Calculated properties

Calculations on Cd3Bi6Te2Cl8 (#12) with HSE06 yield a computed smallest direct band-gap energy Eg,dir of 1.49 eV.

With LDA, we obtain for a free-standing 2D crystal of Sn2SSe (#38) (4 layers) an energy of cleavage of 0.6 J m⁻².

With a learned potential, quasi-harmonic to first order, on a structure that the potential relaxed and DFT didn't, we obtain for Ni2TbGe2 (#129) an average linear thermal expansion coefficient at 300 K (machine-learning potential) of 11.6 10⁻⁶/K, a MLIP-predicted mean CLTE, 300 K to 1000 K of 12.2 10⁻⁶/K, an average Grüneisen parameter at 300 K from a machine-learning potential of 1.84, a MLIP-predicted isochoric thermal pressure coefficient at 300 K of 4.56 MPa/K, an axial thermal expansivity along a at T = 300 K using a machine-learned force field of 17.3 10⁻⁶/K and a coefficient of thermal expansion in the b direction at 300 K calculated with a machine learning interatomic potential of 17.3 10⁻⁶/K.

Calculations on CoNi2Te2 (#11) with PBE yield a mass density of 8.11 g cm⁻³, an atomization energy per atom of 3.99 eV per atom and a DOS(EF) of 0.72 per eV per atom.

With PET-MAD-S 1.6 (machine-learned potential), we obtain for CaMg2As2 (P-3m1) an average volume per atom of 23 Å³ per atom. In experiments on it, the volume is 23.26 Å³/atom (diffraction).

Calculations on TiAl (I41/amd) with PBEsol yield a resistivity ρ at 300 K of 28 μΩ·cm. Measurements on TiAl (phase not stated) find a resistivity of 48.5 μΩ cm (fused sample).

With PBE, we obtain for PaTh3 (#221) a mass density of 12.80 g cm⁻³, a formation energy with respect to competing phases of 69 meV/atom, an atomization energy per atom of 6.38 eV per atom and a DOS(EF) of 1.64 per eV per atom.

Calculations on BaCu2Se2 (I4/mmm) (-0.5% biaxial strain in the (001) plane) with r2SCAN yield a computed band gap of 0.7 eV. As measured, BaCu2Se2 (Pnma) has an optical gap of 1.8 eV (roughly, at room temperature, by optical transmission and diffuse reflectance, on a polycrystal).

With HSE06, we obtain for K2GeTeO6 (#146) a computed smallest direct band-gap energy Eg,dir of 4.97 eV.

Calculations on LaLuAl2O6 (Cm) (no spin) with r2SCAN yield an E_f of -3.6 eV per atom.

With HSE06, we obtain for Mg7Sr2As6 (#148) a computed smallest direct band-gap energy Eg,dir of 1.98 eV.

With r2SCAN, we obtain for beta-calcium tetraborate a magnetic moment per atom of 0.0 Bohr magnetons per atom.

With PBEsol, we obtain for SiGe (#164) (+2.4% uniaxial strain along [0001]) a Debye temperature ΘD from the average sound velocity of 434.5 K.

Calculations on NbOs (Pm-3m) with PBE yield a mass density of 14.52 g cm⁻³, an atomization energy per atom of 7.81 eV per atom and a DOS(EF) of 1.14 per eV per atom.

Calculations on Al2InPAs2 (#156) (-2.25% uniaxial strain along [1-100]) with PBEsol yield an average volume per atom of 23 Å³ per atom.

Calculations on barium uranate(IV) (#62) with r²SCAN+rVV10 yield an E_f of -3.4 eV per atom. Experimentally, BaUO3 (perovskite) has a formation enthalpy of -1690 kJ/mol, or -3.503 eV/atom (298 K).